Pt5Pd2Zn [I4/mmm], ε_biax = +2.4% in the (100) plane
functional: GGA-PBEsol
average volume per atom: 14.8 Å^3/atom

B20 cobalt monosilicide
functional: PET-OMAD-S (machine-learned potential)
average volume per atom: 10.5 Å^3/atom

KCuGaF6 [Pnma]
functional: r2SCAN+U
average volume per atom: 13.3 Å^3/atom
observed: KCuGaF6 (P21/c): volume 13.52 Å³/atom (diffraction)

Ca2NbIrO6 [Fm-3m]
functional: HSE06 hybrid DFT
average volume per atom: 12.3 Å^3/atom

Sr2RhTaO6 [I4/m]
functional: r2SCAN meta-GGA
average volume per atom: 12.5 Å^3/atom

NbSi5C6 [P3m1]
functional: r2SCAN meta-GGA
average volume per atom: 11.0 Å^3/atom

Ta5Al [Cmmm]
functional: SevenNet-l3i5 (machine-learned potential)
remark: doubtful: it relaxed to a cell whose proportions differ from the given one's by over 8%
average volume per atom: 17.9 Å^3/atom

NaBaTa2O6 [P4/mmm]
functional: BEEF-vdW
average volume per atom: 13.4 Å^3/atom

Ru4NiCu3Al8 [Amm2], -0.5% biaxial strain in the (010) plane
functional: GGA-PBEsol
average volume per atom: 12.9 Å^3/atom

AlAg [Pmmn]
functional: r2SCAN meta-GGA
average volume per atom: 16.4 Å^3/atom
observed: AlAg (R-3m): volume 17.18 Å³/atom (diffraction)

Rb3HI2 [P-3m1]
functional: r2SCAN+rVV10
average volume per atom: 41.1 Å^3/atom

tetragonal strontium stannate [I4/mcm]
functional: GGA-PBEsol
average volume per atom: 13.3 Å^3/atom
observed: SrSnO3 (Pnma): volume 13.13 Å³/atom (diffraction)

TiRhCuGa [F-43m], ε_biax = -1.2% in the (111) plane
functional: HSE06 hybrid DFT
average volume per atom: 13.7 Å^3/atom

AgAu7Ga2Sn2 [I4/mmm]
functional: r2SCAN meta-GGA
average volume per atom: 21.2 Å^3/atom

MgPtTeO6 [P-31c]
functional: r2SCAN meta-GGA
average volume per atom: 11.3 Å^3/atom

MgCd3Se4 [I-42m]
functional: r2SCAN+rVV10
average volume per atom: 27.8 Å^3/atom